1. zircon-type LuPO₄ in I4₁/amd: revPBE enthalpy of formation -2.79 eV per atom; vs experimental value: formation enthalpy = -1956 kJ/mol (powder, 298.15 K, oxide-melt solution calorimetry)
2. Yb in Im3̄m: r2SCAN absorption cross section per unit volume of a small sphere in water from 400 to 700 nm 24 μm²/μm³, absorption cross section per unit volume of a small sphere in water from 700 to 1350 nm 6.0 μm²/μm³
3. C₁₆H₁₃N₃O₅ in P2₁: r²SCAN+rVV10 electron m* (∥ b) 5.3 m_e, conduction-band effective mass along a 32 m_e
4. C₁₁H₁₅N₃OS in P1̄: r²SCAN+rVV10 principal component of the electric field gradient at the oxygen site -13.0 ×10²¹ V/m², EFG asymmetry parameter η at the O site 0.60, O quadrupolar coupling magnitude 8.05 MHz, highest zero-field quadrupole resonance frequency of the O nuclei 2.28 MHz, principal component of the electric field gradient at the sulfur site -20.0 ×10²¹ V/m², EFG asymmetry parameter η at the S site 0.97
5. Co₅SiB₂(111) surface in I4/mcm: r2SCAN γ_surf 2.53 J/m²
6. 2H-SiC: r2SCAN Si–C nearest-neighbor distance 1.88 Å
7. Cs4NaAg3F12 in I4/mmm: r²SCAN shifted to the HSE06 gap n(0) 2.21, ε_inf 4.88, n at 589 nm 3.50, long-wavelength Δn 0.073, optical birefringence at 589 nm 2.251, photon energy at which the direct absorption coefficient reaches 1 μm⁻¹ 1.78 eV
8. LiLaSiO4 in P21/c: r2SCAN hole band mass in a direction inclined at 13° to [001] 1.6 m_e, b-axis hole effective mass 5.4 m_e, hole effective mass at 13° from the a* axis 6.1 m_e
9. KCs₄H₃F₂ in Immm: r2SCAN r²SCAN bandgap excluding SOC 3.23 eV
10. UTl₂S₂F₂ in C2/m: r²SCAN+rVV10 shifted to the HSE06 gap calculated excess of the optical onset over the energy gap 0.12 eV, photon energy at which the direct absorption coefficient reaches 10 μm⁻¹ 2.52 eV, 589 nm absorption coefficient due to k-conserving transitions 4.4 per μm, ideal PCE at 0.5 μm absorber thickness (direct transitions only) 24.5 %
11. ZrRbCsF₆ in P3̄1c: r²SCAN shifted to the HSE06 gap photon energy at which the direct absorption coefficient reaches 1 μm⁻¹ 9.11 eV, calculated excess of the optical onset over the energy gap 0.32 eV, photon energy at which the direct absorption coefficient reaches 10 μm⁻¹ 9.43 eV, 589 nm absorption coefficient due to k-conserving transitions 0.00 per μm, ideal PCE at 0.5 μm absorber thickness (direct transitions only) 0.0 %
12. CaLa3Zn2 in Pmc21: r2SCAN unscreened plasma energy of the conduction electrons 2.15 eV, minimum unscreened plasma energy over polarizations 1.93 eV, energy of the lowest-lying plasmon 11.06 eV, −Re(ε)/Im(ε) at a wavelength of 633 nm 0.39, solar-weighted absorptance of an optically thick sample 37 %, light transmittance τv of a 10 nm layer 24 %
13. Cs2CaClI3 in Immm: PBEsol G_Hill 5.71 GPa, E_VRH 15.14 GPa, Poisson's ratio from the Hill-averaged bulk and shear moduli 0.326, longitudinal wave velocity of the polycrystalline aggregate 2.399 km s⁻¹, polycrystalline transverse sound velocity 1.218 km s⁻¹
14. a-As₄₂Te₃₅Ge₂₃: r²SCAN+rVV10 (remark: a learned potential made the glass; this method failed its lab check; its conductivities tend to be low) vibrational thermal conductivity at 100 K in the Allen–Feldman model 0.134 W/(m K), vibrational thermal conductivity at 150 K in the Allen–Feldman model 0.141 W/(m K), vibrational thermal conductivity at 200 K in the Allen–Feldman model 0.144 W/(m K), vibrational thermal conductivity at 250 K in the Allen–Feldman model 0.145 W/(m K), vibrational thermal conductivity at 400 K in the Allen–Feldman model 0.147 W/(m K), vibrational thermal conductivity at 500 K in the Allen–Feldman model 0.147 W/(m K)
15. CrZrP in I4/mmm: r2SCAN enthalpy of formation -0.98 eV per atom
16. Ga₂Pt₅Ca in Immm: r2SCAN Im ε_inter at ħω = 0.5 eV 39, Im ε_inter at ħω = 0.75 eV 32, Im ε_inter at ħω = 1 eV 30, Im ε_inter at ħω = 1.25 eV 24, Im ε_inter at ħω = 1.5 eV 24, Im ε_inter at ħω = 2 eV 25
17. Zn2TeSe in P-4m2: r²SCAN+rVV10 principal component of the electric field gradient at the zinc site 0.22 ×10²¹ V/m², EFG asymmetry parameter η at the Zn site 0.46, Zn quadrupolar coupling magnitude 0.637 MHz, highest zero-field quadrupole resonance frequency of the Zn nuclei 0.184 MHz, principal component of the electric field gradient at the tellurium site 6.32 ×10²¹ V/m², EFG asymmetry parameter η at the Te site 0.00
18. CmSeCl in Pnma: r²SCAN shifted to the HSE06 gap n(0) 2.60, ε_inf 6.77, n at 589 nm 2.81, long-wavelength Δn 0.089, optical birefringence at 589 nm 0.130, photon energy at which the direct absorption coefficient reaches 1 μm⁻¹ 2.71 eV
19. stannite-type ZnCu₂SiS₄: r2SCAN αe 0.357, binding energy of the electron polaron 14 meV, m*_pol (electron) 0.26 m_e, Fröhlich coupling constant α for holes 0.683, E_bind of the hole polaron 27 meV, h⁺ polaron eff. mass 1.0 m_e
20. Fe₄CuLa₃Sr₂O₁₅ in R3̄m: r²SCAN+U worst-axis resistivity scaling figure of merit ρ0 × λ 78.1 ×10⁻¹⁶ Ω m², transport spin polarisation 100 %
21. VMg₂NaF₈ in Cmmm: r²SCAN+U shifted to the HSE06 gap photon energy at which the direct absorption coefficient reaches 1 μm⁻¹ 6.43 eV, calculated excess of the optical onset over the energy gap 2.84 eV, photon energy at which the direct absorption coefficient reaches 10 μm⁻¹ 7.77 eV, 589 nm absorption coefficient due to k-conserving transitions 0.00 per μm, ideal PCE at 0.5 μm absorber thickness (direct transitions only) 0.1 %
22. In₄AuPtSr₂ in Amm2: r2SCAN In 5p electron count per atom (filled states) 2.4, DOS-weighted average of E − EF over occupied In 5p states -2.68 eV
23. SnAl₃Zn₄Ba₂ in P4̄m2: r2SCAN Im ε_inter at ħω = 0.5 eV 54, Im ε_inter at ħω = 0.75 eV 31, Im ε_inter at ħω = 1 eV 16, Im ε_inter at ħω = 1.25 eV 13, Im ε_inter at ħω = 1.5 eV 18, Im ε_inter at ħω = 2 eV 20
24. Zn₅IrY₆ in Cmmm: r2SCAN Y–Ir nearest-neighbor distance 2.97 Å, Y–Zn nearest-neighbor distance 3.01 Å